Computed values

When Al on Hf's site in Ca2Hf7O16 [R-3] (site 18f at 0.0 0.37 0.89) is calculated with HSE06, the transition level ε(+/0) measured from the VBM is 0.72 eV, the transition level ε(+/0) measured down from the CBM is 5.26 eV, the transition level ε(0/−) measured from the VBM is 0.82 eV and the transition level ε(0/−) measured down from the CBM is 5.16 eV.
We ran r2SCAN on Sc₃CrPd₁₂ [P4/mmm, No. 123] and found that its shear modulus is 58.4 GPa, its Young's modulus E is 156 GPa, its Poisson's ratio is 0.34, its mass per unit volume is 9.82 g/cm^3, its modulus of hydrostatic compression is 160 GPa and its elastic anisotropy index Aᵁ is 1.5.
When a film of Sb₂Se₃(100) on cubic GeTe(100) is calculated with r²SCAN+rVV10 with HSE06 band edges, the valence band offset of Sb₂Se₃ with respect to GeTe is -1.24 eV and the conduction band offset of Sb₂Se₃ with respect to GeTe is -0.18 eV.
When GaAl₂N₃ [Cm, No. 8] (at 600 K) is calculated with r2SCAN, the frequency ω at which the normalized cumulative κ_L reaches 50% is 104 cm-1 and the frequency ω at which the normalized cumulative κ_L reaches 90% is 303 cm-1.
When orthorhombic perovskite NaTaO₃ [Pnma, No. 62] is calculated with PBE0, the atomic volume is 11.8 Å^3/atom. In the lab, it shows a volume of 11.74 Å³/atom (diffraction).
We ran r²SCAN+rVV10 on Rb₃CeNp₃S₈ [R3̄m, No. 166] and found that its cerium site moment is 0.78 μ_B and its neptunium site moment is 3.48 μ_B.
We ran r2SCAN on YHS [P6̄m2, No. 187] and found that its E_hull is 0.0 meV per atom, its cohesion energy is 4.91 eV per atom and its mass per unit volume is 4.45 g/cm^3.
We ran r2SCAN on Sr₂Zn₃In₄Ga [P4̄m2, No. 115] and found that its ω_p is 5.05 eV, its r.m.s. Fermi speed is 8.56 ×10⁵ m/s, its figure of merit ρ_0λ is 17.4 ×10⁻¹⁶ Ω m², its minimum plasma frequency is 3.88 eV, its highest plasma frequency ω_p in any direction is 5.54 eV and its product of bulk resistivity and mean free path (ρ_0λ) along the optimal axis is 14.7 ×10⁻¹⁶ Ω m².